First-principles data

crystal; symmetry; case; functional; V/N [Å3/atom]; measured
hexagonal SrGa2; No. 191; -; LAK; 26.6; -
rhombohedral Mg7Pd; No. 166; -; r2SCAN meta-GGA; 20.1; -
orthorhombic WRh2; No. 63; -; SevenNet-0 (machine-learned potential); 14.6; -
monoclinic La4NBr5; No. 12; -; r2SCAN+rVV10; 29.1; -
tetragonal ordered In0.5Al0.5P; No. 122; -; r2SCAN meta-GGA; 22.9; -
monoclinic ordered Sr3Sb0.5P1.5; No. 11; -; r2SCAN+rVV10; 34.0; -
orthorhombic perovskite KNbO3; -; +1.6% (010) biaxial strain; PET-OMat-S+D3(BJ) (machine-learned potential); 13.7; unstrained KNbO3 (Amm2): volume = 12.94 Å³/atom (diffraction)
B19 MoIr; -; -; PET-OMAD-S (machine-learned potential); 14.5; volume = 14.64 Å³/atom (diffraction)
trigonal CsVMo2O8; No. 164; -; r2SCAN+U; 19.0; volume = 18.45 Å³/atom (diffraction)
cubic CdO; No. 225; uniaxial strain ∥ [001]: -3%; DFT (PBEsol); 12.8; unstrained CdO (Fm-3m): volume = 12.94 Å³/atom (diffraction)
C13H10N2O; P21; -; r2SCAN+rVV10; 8.9; -
cubic GdN; No. 225; -; r2SCAN0; 15.4; volume = 15.62 Å³/atom (diffraction)
tetragonal SrNiGe3; No. 107; -; N12; 18.3; -
CuGaS1.25Se0.75; No. 122; random alloy; r2SCAN meta-GGA; 19.7; -
CsAuSe4; Cmcm; -; r2SCAN+rVV10; 34.3; -
triclinic La2CrO6; No. 2; -; r2SCAN meta-GGA; 14.4; La2CrO6 (C2/c): volume = 14.26 Å³/atom (diffraction)